DFT results

- Cs2Al[B(OH)4](OH)4 in P-4: r2SCAN theoretical bandgap energy 5.43 eV
- CaSiP2 in P212121: r2SCAN theoretical bandgap energy 2.12 eV
- 3R-WS2 in R3m, sheet, 2 layers: r2SCAN+D3(BJ) theoretical bandgap energy 1.49 eV [experimental value: WS2 (R3m): optical gap 2.0 eV (nanostructure, 1 layer, 295 K, photoluminescence)]
- Te4TiGeO12 in P-1: PBEsol theoretical bandgap energy 3.01 eV
- PbSn2F6 in P-1: HSE06 theoretical bandgap energy 4.07 eV
- thallium antimony sulfide in C2/c: r2SCAN+rVV10 theoretical bandgap energy 1.00 eV [experimental value: TlSbS2 (P-1): band gap 1.56 eV (300 K, indirect, reflectivity)]
- ZrSiC2 in P3m1: SCAN theoretical bandgap energy 1.09 eV
- calcium cyanamide in R-3m, under biaxial strain of +1.6% in the (0001) plane: HSE06@PBE theoretical bandgap energy 4.67 eV
- cubic lithium sulfide, under biaxial strain of +3% in the (110) plane: LDA theoretical bandgap energy 3.05 eV
- NbMn, slab cut parallel to the (010) plane, ~11 Å thick ({110} of the parent cubic lattice), outermost Mn replaced by V: RPBE theoretical bandgap energy 0.00 eV
- InGa2P3 in Cm: HSE06 theoretical bandgap energy 2.00 eV
- Zn2(SO4)S in P21: HSE06 theoretical bandgap energy 4.91 eV
- Rb2AgP3S9 in P1: HSEsol theoretical bandgap energy 3.54 eV
- Ge2CO2, 2D slab, under an in-plane biaxial strain of -1.5%: PBE0@PBE theoretical bandgap energy 3.92 eV
- YCI in C2/m: HSE06 theoretical bandgap energy 0.00 eV [experimental value: band gap 0 eV (a metal, no gap)]
- yttrium oxyfluoride in Fddd: r2SCAN theoretical bandgap energy 5.51 eV [experimental value: YOF (R-3m): band gap 7.2 eV (powder)]
- WON in P21/c: r2SCAN theoretical bandgap energy 0.27 eV
- zinc-blende beryllium selenide: GW (G₀W₀@PBEsol) theoretical bandgap energy 3.63 eV [experimental value: band gap 4.3 eV (adamantine, 300 K)]
- Bi6WO12 in R-3: HSE06 theoretical bandgap energy 3.42 eV
- rubidium tetrafluoroberyllate in Fddd: HSE06 theoretical bandgap energy 8.45 eV
- CsCl-type CsI in Pm-3m, at 4.5 GPa: r2SCAN theoretical bandgap energy 4.26 eV [experimental value: CsI (Pm-3m) at ambient pressure: band gap 6.2 eV]
- CaAl2Se4 in Cccm: r2SCAN theoretical bandgap energy 3.54 eV
- CsBaF3 in Pnma: HSE06 theoretical bandgap energy 7.80 eV
- Na2O in Fm-3m, -1% uniaxial strain along [001]: GW (G₀W₀@PBE) theoretical bandgap energy 3.69 eV